Simulation summary

trigonal GaScN2 (#156) by PET-MAD-S 1.6 (machine-learned potential) → volume 12.9 Å³ per atom
α-lead dioxide by r2SCAN meta-GGA → volume 13.7 Å³ per atom; vs measured: volume 13.49 Å³/atom (diffraction)
cuprite copper(I) oxide, P = 15 GPa by rigid-ion Morse (force field) → volume 11.8 Å³ per atom; vs measured: Cu2O (Pn-3m) at ambient pressure: volume 12.97 Å³/atom (diffraction)
Cu2OSe (C2) by DFT-LDA → volume 14.2 Å³ per atom
monoclinic Hg2NbCl7 (#8) by r2SCAN+rVV10 → volume 26.7 Å³ per atom
monoclinic SrBO2(ClO2) (#8) by r2SCAN meta-GGA → volume 15.9 Å³ per atom
orthorhombic Na4HgPdF8 (#65) by r2SCAN meta-GGA → volume 14.1 Å³ per atom
monoclinic zinc tungstate by r2SCAN+rVV10 → volume 10.8 Å³ per atom; vs measured: volume 11.07 Å³/atom (293 K, diffraction)
delafossite CuInO2 (R-3m), at 9 GPa by PET-OMAD-S (machine-learned potential) → volume 12.8 Å³ per atom; vs measured: CuInO2 (R-3m) at ambient pressure: volume 13.60 Å³/atom (diffraction)
cubic BaNb2Si3O12 (#198) by r2SCAN meta-GGA → volume 14.6 Å³ per atom
rhombohedral B2SeS2 (#155) by r2SCAN+rVV10 → volume 27.1 Å³ per atom
L12 YPt3, under biaxial strain of +2% in the (001) plane by DFT (PBEsol) → volume 17.1 Å³ per atom; vs measured: unstrained YPt3 (Pm-3m): volume 16.93 Å³/atom (diffraction)
Be4SbI5 (Pmm2) by r2SCAN+rVV10 → volume 28.0 Å³ per atom
rhombohedral barium calcium carbonate (#148) by r2SCAN meta-GGA → volume 14.2 Å³ per atom; vs measured: BaCa(CO3)2 (P21): volume 13.45 Å³/atom (diffraction)
cubic Na4H3I (#221) by PET-OMAD-S (machine-learned potential) → volume 22.4 Å³ per atom
trigonal Pt2Ga3 (#164) by AM05 → volume 16.4 Å³ per atom; vs measured: volume 15.95 Å³/atom (diffraction)